Calculated properties

According to SOGGA, zinc-blende ZnSe (space group F4̄3m) (+3% uniaxial strain along [001]) has a mean atomic volume of 22.3 Å3/atom. In the lab, unstrained ZnSe (F-43m) shows a volume of 22.55 Å³/atom (diffraction).
At the PBEsol level, Ge1 Zn3 (space group Pm3̄m) shows a mean atomic volume of 15.4 Å3/atom.
At the HSE06 level, Ag1 F3 Li2 (space group P3̄m1) shows a mean atomic volume of 10.2 Å3/atom.
According to r2SCAN, B6 Co2 Ni1 Y2 (space group Cmmm) has a mean atomic volume of 10.4 Å3/atom.
At the r2SCAN level, Sr4 Zn1 (space group Cmcm) shows a mean atomic volume of 47.1 Å3/atom.
At the r2SCAN level, Nb1 Ru5 Sc4 (space group P4/mmm) shows a mean atomic volume of 16.2 Å3/atom.
At the vdW-DF3-opt1 level, B1 S1 (space group Fmm2) shows a mean atomic volume of 13.8 Å3/atom.
According to HSE06, Ba1 In2 La2 O7 (space group P4₂/mnm) has a mean atomic volume of 15.2 Å3/atom. In the lab, it shows a volume of 15.18 Å³/atom (diffraction).
According to PET-MAD-S 1.6 (machine-learned potential), Na1 Rh1 Te2 (space group P3̄m1) has a mean atomic volume of 24.8 Å3/atom.
At the r2SCAN level, Hf1 Mg1 N4 W1 (space group P4₁22) shows a mean atomic volume of 12.0 Å3/atom.
At the r2SCAN level, Ca1 O6 Rh1 Te1 (space group P312) shows a mean atomic volume of 13.0 Å3/atom.
At the PBEsol level, HfTi3Se8 (space group C2/m) (at 1.5 GPa) shows a mean atomic volume of 21.1 Å3/atom.
According to SevenNet-0 (machine-learned potential), H1 P1 Se5 Zn2 (space group P1̄) (remark: doubtful: it relaxed to a cell whose proportions differ from the given one's by over 8%) has a mean atomic volume of 29.5 Å3/atom.
According to r2SCAN, CuRh5Se8 (space group F-43m) has a mean atomic volume of 19.6 Å3/atom.
At the HSE06 level, O6 Rb1 W2 (space group Cmmm) shows a mean atomic volume of 14.8 Å3/atom.
According to r2SCAN, Ga12 La4 Pt1 (space group Im3̄m) has a mean atomic volume of 20.6 Å3/atom.